r²SCAN+rVV10 gives amorphous Zn0.74Mg0.26O (remark: a learned potential made the glass; this method failed its lab check; its conductivities tend to be low) a harmonic (Allen-Feldman) thermal conductivity at 100 K of 0.463 W m-1 K-1, a harmonic (Allen-Feldman) thermal conductivity at 150 K of 0.603 W m-1 K-1, a harmonic (Allen-Feldman) thermal conductivity at 200 K of 0.700 W m-1 K-1, a harmonic (Allen-Feldman) thermal conductivity at 250 K of 0.765 W m-1 K-1, a harmonic (Allen-Feldman) thermal conductivity at 400 K of 0.864 W m-1 K-1 and a harmonic (Allen-Feldman) thermal conductivity at 500 K of 0.893 W m-1 K-1. r²SCAN+U predicts that trigonal CrMgAgF6 in P-31c has a formation energy per atom of -2.88 eV/atom. r²SCAN with HSE06 band edges gives Sn_In in rhombohedral InScY2S6 in R3 (in the growth that favours it most) a defect formation energy of the +1 charge state for EF at the valence band edge of -1.28 eV, a defect formation energy of the 0 charge state for EF at the valence band edge of 0.43 eV and a defect formation energy of the -1 charge state for EF at the valence band edge of 2.18 eV. r²SCAN with HSE06 band edges gives B_C in hexagonal AlScCO in P63mc (in the growth that favours it most) a midgap formation energy of 1.87 eV. r²SCAN+rVV10 gives amorphous C-B (25 at.% B, balance C, ρ = 3.028 g/cm³) (remark: a learned potential made the glass; the glass is under strong stress; this method failed its lab check; its conductivities tend to be low) a harmonic (Allen-Feldman) thermal conductivity at 100 K of 0.452 W m-1 K-1, a harmonic (Allen-Feldman) thermal conductivity at 150 K of 0.891 W m-1 K-1, a harmonic (Allen-Feldman) thermal conductivity at 200 K of 1.35 W m-1 K-1, a harmonic (Allen-Feldman) thermal conductivity at 250 K of 1.77 W m-1 K-1, a harmonic (Allen-Feldman) thermal conductivity at 400 K of 2.66 W m-1 K-1 and a harmonic (Allen-Feldman) thermal conductivity at 500 K of 3.01 W m-1 K-1. r2SCAN predicts that rhombohedral Pt2RbS3 in R-3m has a total (electronic + ionic) dielectric constant of 10.1. r2SCAN gives Pt_Zn⁰ (9-fold site) in hexagonal Sn2Zn3Pt2 in P63/mmc (42-atom cell) an average outward breathing displacement of the defect's nearest neighbours of -0.021 Å and a largest host-atom relaxation distance of 0.168 Å. BEEF-vdW gives tetragonal Cu4MnS5 in I-4 (+2% biaxial strain in the (001) plane, other dimensions held) (remark: doubtful: the smearing may have much effect on the result) a total magnetic moment per atom of 0.11 μB/atom. MS1 predicts that orthorhombic MnSr2O3 in Immm (remark: doubtful: it includes the strain energy of another functional's geometry) has a formation energy per atom of -2.53 eV/atom. r2SCAN predicts that orthorhombic AlSmO3 has a volume of 10.4 Å^3/atom. Experiment gives it a volume of 10.46 Å³/atom (diffraction). r2SCAN gives the (1 1 6) facet of tetragonal In2LiAsS2 in I-4m2 a surface energy per unit area of 0.52 J m⁻². HSE06 gives cubic InNi4CuSe8 in F-43m a theoretical bandgap Eg for a single spin orientation of 1.50 eV.